Within r2SCAN, LaTiNbO6 in P-31c is found to have a m* of holes parallel to the (001) plane of 2.0 m_0 and a hole effective mass along c of 1.5 m_0. Within r2SCAN+rVV10, CaNdInBr6 in P-31c is found to have a conduction-band density-of-states effective mass of 3.2 m_0, a 300 K effective density of conduction-band states N_C of 1.5e+20 per cm³, an energy separation to the next conduction band of 0.00 eV, a hole effective mass m_p* of 0.81 m_0, a hole DOS effective mass of 0.77 m_0 and an effective DOS N_v (T = 300 K) of 1.7e+19 per cm³. ordered Mg0.5Zn0.5Ag in Fm-3m was studied in MACE-MPA-0 (machine-learned potential), where its V/N equals 17.1 Å³/atom. Experiment gives Mg0.5Zn0.5Ag (Fm-3m) a volume of 16.78 Å³/atom (diffraction). CsAmS2 in R-3m was studied in r2SCAN+rVV10, where its D(E_F) with spin-orbit interaction equals 0.59 per eV per atom. Mg14MnVO16 in Pmmm was studied in r2SCAN+U shifted to the HSE06 gap, where its direct-transition absorption onset at α = 1 × 10⁴ cm⁻¹ equals 4.17 eV, its calculated absorption onset relative to the band gap equals 1.19 eV, its direct-transition absorption onset at α = 10 × 10⁴ cm⁻¹ equals 4.21 eV, its α_direct at λ = 589 nm equals 0.00 per μm and its photovoltaic efficiency limit of a 0.5 μm film from direct optical transitions equals 0.1 %. Sr12LaCu12Sc11Se36 in C2/m was studied in r2SCAN, where its formation enthalpy equals -1.70 eV per atom. AuGeTe4 in C2/m was studied in r2SCAN+rVV10, where its resistivity–mean free path product along the worst axis equals 19.1 ×10⁻¹⁶ Ω m². Within r2SCAN+D3(BJ), Zr2TaS5Te in Cm (remark: doubtful) is found to have a N(E) within ~0.2 eV of E_F of 0.389 states/eV per atom. Within r2SCAN, SrPd3Si2 in Imma is found to have a principal component of the electric field gradient at the strontium site of 8.44 ×10²¹ V/m², a quadrupole asymmetry parameter for strontium of 0.21, a magnitude of e²qQ/h at the Sr site of 62.3 MHz, a highest pure quadrupole resonance frequency of strontium of 10.3 MHz, a principal component of the electric field gradient at the silicon site of 2.27 ×10²¹ V/m² and a quadrupole asymmetry parameter for silicon of 0.64. Within LDA, ordered InAs0.5P0.5 in P4/mmm is found to have a N(E) within ~0.2 eV of E_F of 0.602 states/eV per atom. Sc4AsTe3 in Cmmm was studied in r2SCAN, where its calculated fundamental gap including spin–orbit effects equals 0.00 eV. cubic tantalum nitride was studied in r2SCAN, where its spectrally averaged (700–1350 nm) volume-normalised absorption of a small nanosphere in water equals 0.42 μm² per μm³ and its spectrally averaged (400–700 nm) volume-normalised absorption of a small nanosphere in water equals 6.1 μm² per μm³.